Q: What does r2SCAN meta-GGA give for BeHf4N2 [Cmcm]?
A: The bulk modulus is 193 GPa.

Q: What does r2SCAN+rVV10 give for Y5Te4I [I4/m] (temperature: 300)?
A: The share of the heat-carrying phonons' scattering that is by four-phonon collisions at 300 K by the Boltzmann equation in r2SCAN is 19.3 % and the free path beyond which half of the heat is carried at 300 K by the Boltzmann equation in r2SCAN is 4.9 nm.

Task: estimate the r2SCAN meta-GGA result for Ge2La3Zn2 [Immm].
Answer: resistivity times mean free path along worst axis 203 ×10⁻¹⁶ Ω m²

Q: What does r2SCAN meta-GGA give for a (101)-oriented GeSiTi2Zr2 surface [P4mm] (outermost layer Zr, subsurface Zr and Ti)?
A: The work function is 3.36 eV.

Q: What does r2SCAN+U+rVV10 shifted to the HSE06 gap give for BrCl2V [P-1]?
A: The refractive index at long wavelengths is 1.99, the electronic permittivity is 3.96, the refractive index at 589 nm is 2.07, the birefringence at long wavelengths is 0.208, the birefringence at 589 nm is 0.254 and the Abbe number is 14.

In the lab, KN2Ta (Pbca) shows a band gap of 2.5 eV (powder, diffuse reflectance).
Task: estimate the HSE06 hybrid DFT result for KN2Ta [I-42d].
Answer: calculated least direct gap 3.68 eV

Task: estimate the MS-PBEl result for GeSi7Ti4 [P4mm] (fixed W4GeSi7 cell).
Answer: density of states within about 0.4 eV of the Fermi level 0.810 states/eV per atom

Q: What does DFT-LDA give for CuMoNb2 [P4/mmm]?
A: The density of states within about 0.2 eV of the Fermi level is 0.779 states/eV per atom and the mean Fermi velocity is 3.723 10⁵ m/s.

Q: What does HSE06 + SOC give for p-type carriers in half-Heusler RuSbV [F-43m]?
A: The highest power factor over relaxation time (300 K) is 26 ×10¹⁰ W/(m K² s), the highest power factor over relaxation time (600 K) is 73 ×10¹⁰ W/(m K² s) and the highest power factor over relaxation time (900 K) is 120 ×10¹⁰ W/(m K² s).

Task: estimate the r2SCAN with HSE06 band edges result for the VZn3/3C-SiC(110) metal-semiconductor junction (remark: this method failed its lab check).
Answer: electron barrier 0.50 eV and hole barrier 1.72 eV

Q: What does vdW-DF2 give for Hg4MgTe7Zn2 [Imm2] (remark: doubtful: it includes the strain energy of another functional's geometry)?
A: The formation energy is -0.20 eV/atom.

Task: estimate the r2SCAN meta-GGA result for Ti2Ta4Nb5 [P-1].
Answer: formation energy 0.02 eV/atom

Task: estimate the r2SCAN meta-GGA result for Al2CuNiRh2 [Fmm2].
Answer: density of states within about 0.4 eV of the Fermi level 0.603 states/eV per atom

Q: What does r2SCAN+rVV10 with HSE06 band edges give for a F atom occupying a Te lattice site in CdTe2Zn [P3m1] (1a (0, 0, 0.38))?
A: The transition level above valence band (+1/-1) is 1.09 eV and the transition level below conduction band (+1/-1) is 0.59 eV.

Task: estimate the r2SCAN meta-GGA result for CuInYZn [F-43m].
Answer: shear modulus 41.7 GPa, Young's modulus 107 GPa, Poisson ratio 0.29, density 7.39 g/cm³, hydrostatic bulk modulus 85.3 GPa and universal anisotropy index 0.25

Task: estimate the r2SCAN+rVV10 result for C15H16BrNO5 [P-1].
Answer: field gradient Vzz (N) -3.38 ×10²¹ V/m², field gradient's asymmetry (N) 0.13, quadrupole coupling size (N) 1.67 MHz, highest NQR line (N) 1.31 MHz, field gradient Vzz (Br) 72.3 ×10²¹ V/m² and field gradient's asymmetry (Br) 0.08

Q: What does HSE06 hybrid DFT give for interstitial S in S3SeSr4 [C2/m]?
A: The transition level above valence band (+1/0) is 0.32 eV, the transition level below conduction band (+1/0) is 2.95 eV, the transition level above valence band (0/-2) is 3.11 eV and the transition level below conduction band (0/-2) is 0.17 eV.

Q: What does r2SCAN+rVV10 with HSE06 band edges give for MgHg2S3 [Cmc21] (remark: only lower bounds)?
A: The p type limit above valence band is 0.21 eV and the n type limit below conduction band is -0.29 eV.

Q: What does r2SCAN meta-GGA give for Ag3AlBa4 [Pmm2]?
A: The resistivity times mean free path along worst axis is 93.0 ×10⁻¹⁶ Ω m².

Task: estimate the r2SCAN meta-GGA result for AsPSc3 [Pmmn].
Answer: field gradient Vzz (As) 7.60 ×10²¹ V/m², field gradient's asymmetry (As) 0.23, quadrupole coupling size (As) 57.1 MHz, highest NQR line (As) 28.8 MHz, field gradient Vzz (P) 2.32 ×10²¹ V/m² and field gradient's asymmetry (P) 0.26

Q: What does r2SCAN meta-GGA give for Ca2Ge2Pt3 [C2/m]?
A: The plasma frequency is 3.60 eV, the rms Fermi velocity is 5.12 ×10⁵ m/s, the resistivity times mean free path is 21.3 ×10⁻¹⁶ Ω m², the lowest plasma frequency is 2.02 eV, the highest plasma frequency is 4.65 eV and the resistivity times mean free path along best axis is 13.1 ×10⁻¹⁶ Ω m².

Task: estimate the r2SCAN meta-GGA result for the MgAu/α-Ga2O3(0001) metal-semiconductor junction.
Answer: interface energy -3.11 J/m²

Q: What does r2SCAN meta-GGA give for Au2HfO5 [P1]?
A: The volume is 13.6 Å³/atom.

Measurements on AlH3 (R-3c) find a cohesive energy of 2.67 eV per atom. Measurements on AlH3 (α, R-3c) find a density of 1.477 g/cm³.
Q: What does r2SCAN meta-GGA give for AlH3 [Cmcm]?
A: The energy above hull is 0.0 meV/atom, the cohesive energy is 2.71 eV/atom and the density is 1.28 g/cm³.